At the r2SCAN+rVV10 level, amorphous Hf76Al12Zr12 oxide (remark: a learned potential made the glass) shows a density of 8.54 g/cm³.

According to MS-PBEl, NbZrHf2N4 [R-3m, no. 166] (remark: doubtful) has a density of states within about 0.4 eV of the Fermi level of 0.343 states/eV per atom.

At the hybrid DFT (HSE06) level, Ni2KSe3 [R-3m, no. 166] shows a calculated least direct gap of 1.06 eV and a calculated band gap with spin-orbit coupling of 0.97 eV.

At the DFT (r2SCAN) level, Au3V4Ti2C3 [C2/c, no. 15] shows a states at the Fermi level per eV per atom of its element (Ti 3d) of 0.79, a states at the Fermi level per eV per atom of its element (V 3d) of 1.16, a states at the Fermi level per eV per atom of its element (Au 5d) of 0.11 and a states at the Fermi level per eV per atom of its element (C 2p) of 0.046.

According to HISS, C3H6N2S [P21/c] (at 2 GPa) has a calculated band gap of 5.3 eV.

At the DFT (r2SCAN) level, ScPtAu2 [I-4m2] shows a states at the Fermi level per eV per atom of its element (Sc 3d) of 0.46, a states at the Fermi level per eV per atom of its element (Pt 5d) of 0.11 and a states at the Fermi level per eV per atom of its element (Au 5d) of 0.046.

According to DFT (r2SCAN), Sr4In2Ga [R-3m] has a site moments (In) of 0.28 μB and a site moments (Ga) of -0.21 μB.

At the DFT (r2SCAN) level, Al7ScN8 [Cm, no. 8] shows a calculated non-polar reference's band gap of 3.40 eV.

According to DFT (r2SCAN), the (110) surface plane of GaRhRuZr [F-43m, no. 216] (8.8 Å film) has a mean distance to the nearest neighbour of 2.642 Å, a distance between the film's outermost nuclei of 6.805 Å and a shortest distance between two atoms of 2.587 Å.

According to r2SCAN with HSE06's shift, amorphous Al58Si42 oxide (remark: a learned potential made the glass) has a calculated Tauc gap of 6.109 eV and a refractive index at 633 nm of 1.599.

At the DFT (r2SCAN) level, K2CeCu2S4 [C2/m] shows a calculated smallest direct gap of 0.406 eV.

According to r2SCAN+rVV10, BaSc2Bi2S [P4/mmm] has a field gradient Vzz (S) of 2.71 ×10²¹ V/m², a field gradient's asymmetry (S) of 0.00, a quadrupole coupling size (S) of 4.56 MHz and a highest NQR line (S) of 2.28 MHz.

At the hybrid DFT (HSE06) level, MoP [P-6m2, no. 187] shows a calculated band gap of 0.0 eV. As measured, it has a band gap of 0 eV (a metal, no gap).

According to DFT (r2SCAN), Ba2CuAu6In [C2/m] has an interband ε2 (3 eV) of 7.3 and an interband ε2 (5 eV) of 4.8.

According to anisotropic Eliashberg theory in r2SCAN, GaAl3 [Pm-3m] (spin-orbit: if heavy) has a superconducting temperature by anisotropic Eliashberg theory in r2SCAN, with any correction for spin-orbit coupling of 2.0 K.

According to DFT (r2SCAN), AuZn8Ga2 [C2/m] has a states at the Fermi level of 0.25 per eV per atom.

At the DFT (r2SCAN) level, In5TiZr6 [P2/m, no. 10] shows a field gradient Vzz (Ti) of 1.46 ×10²¹ V/m², a field gradient's asymmetry (Ti) of 0.89, a quadrupole coupling size (Ti) of 8.75 MHz and a highest NQR line (Ti) of 1.72 MHz.

According to r2SCAN+U+rVV10, TiAuF6 [P-1, no. 2] has a mean electron effective mass of 13.00 m_e.

According to DFT (r2SCAN), LaSrON [Pmma, no. 51] (at 300 K) has a frequency below which heat is carried (50%) of 51 cm-1 and a frequency below which heat is carried (90%) of 141 cm-1.

According to r2SCAN+rVV10, C8H6Br2Cl2CuN4 [P21/c, no. 14] has a shear modulus of 8.2 GPa, a Young's modulus of 21.0 GPa, a Poisson ratio of 0.28, a density of 2.48 g/cm³, a hydrostatic bulk modulus of 14.1 GPa and a universal anisotropy index of 2.6.

According to DFT (r2SCAN), Ni7Sc4Ge6 [Im-3m, no. 229] has a field gradient Vzz (Sc) of 4.97 ×10²¹ V/m², a field gradient's asymmetry (Sc) of 0.00, a quadrupole coupling size (Sc) of 26.4 MHz, a highest NQR line (Sc) of 5.67 MHz, a field gradient Vzz (Ge) of 5.12 ×10²¹ V/m² and a field gradient's asymmetry (Ge) of 0.00.

According to DFT (r2SCAN), AlAu5 [C2/m, no. 12] has an absorption of a small sphere in water (400 to 700 nm) of 26 μm²/μm³ and an absorption of a small sphere in water (700 to 1350 nm) of 2.3 μm²/μm³.

At the DFT (r2SCAN) level, the (11-20) surface plane of TiIn2MgO6 [R3, no. 146] (top layer O, then O and O and, on the other side, top layer 2 O, then O) shows a mean surface energy of 1.36 J/m², a filled surface states above valence top of 0.46 eV, an empty surface states below conduction bottom of 0.32 eV and a mean tensile surface stress averaged over directions of 1.7 N/m.

At the DFT (r2SCAN) level, PrGa2Al2 [I4/mmm] shows a shear modulus of 32.2 GPa, a Young's modulus of 85.2 GPa, a Poisson ratio of 0.32, a density of 5.60 g/cm³, a hydrostatic bulk modulus of 80.8 GPa and a universal anisotropy index of 0.47.